In the lab, Y2Ti2O7 (Fd-3m) shows a bulk modulus of 204 GPa (high-pressure X-ray diffraction). vdW-DF-cx gives pyrochlore Y₂Ti₂O₇ a bulk modulus B of 198 GPa.
r2SCAN gives CaCoGeH [P4/nmm] a D_calc of 4.78 g/cm³, a decomposition energy (negative if stable) of 36 meV per atom, a cohesive energy E_c of 3.72 eV/atom and a total density of states (TDOS) at E_F of 0.28 per eV per atom.
r2SCAN gives Th₂Ge [I4/mcm] an unscreened Drude plasma energy of 3.91 eV, a lowest unscreened intraband plasma energy over electric-field directions of 3.50 eV, a lowest plasmon energy of 14.15 eV, a LSPR quality factor −ε′/ε″ (λ = 633 nm) of 0.24, a solar absorptivity of the opaque material of 35 % and a luminous transmittance of a 10 nm thick film of 16 %.
PET-MAD-S 1.6 (machine-learned potential) predicts that Pb₂ZrTiN₄ [P4mm] has an E_form of -0.83 eV/atom.
a dielectric-dependent hybrid+SOC gives a PbTiO₃/BaTiO₃ heterostructure, strained to PbTiO₃ (001) a VBO (PbTiO₃ − BaTiO₃) of 0.841 eV, a computed band gap E_g of PbTiO₃ of 2.467 eV and a computed band gap E_g of BaTiO₃ of 3.198 eV.
r2SCAN predicts that La₅Al₂Ge [I4/mcm] has a Ge quadrupolar coupling constant C_Q (absolute value) of 36.2 MHz and a highest Ge NQR frequency of 6.03 MHz.
r2SCAN gives CuMnHfS₄ [Imma] (for T = 300 K) an a-axis lattice thermal conductivity of a single 100 nm grain of 2.7 W/m-K, a κ_L ∥ b (within one 100 nm grain) of 1.9 W/m-K and a c-axis κ_ph within one 100 nm crystallite of 1.5 W/m-K.
r2SCAN+rVV10 predicts that P2/c MgWO4(110) on Fm-3m Rb2TeCl6(110) has an ideal work of separation of 0.470 J/m², a shortest interatomic distance across the interface of 2.40 Å and a potential step due to the interface dipole of 1.11 eV.
r2SCAN+rVV10 predicts that hexagonal WN(101̄0) grown on trigonal Te(101̄0), fit 2 (remark: this method failed a lab check: work of separation) has an ideal work of separation of 0.793 J/m².
HSE06 gives ThGeO4 [I41/a] a computed bandgap of 6.08 eV.
r2SCAN gives Sm₅NiBi₂ (112) [I4/mcm] an E_vac − E_F of 3.24 eV.
r2SCAN and HSE06 predicts that Li₃FeN₂ [Ibam] has a wavenumber of the most intense infrared band of 496 cm^-1, an I_IR of the strongest band of 1184 km/mol, a sum of IR intensities of 3399 km/mol and a highest polar LO phonon frequency of 714 cm^-1.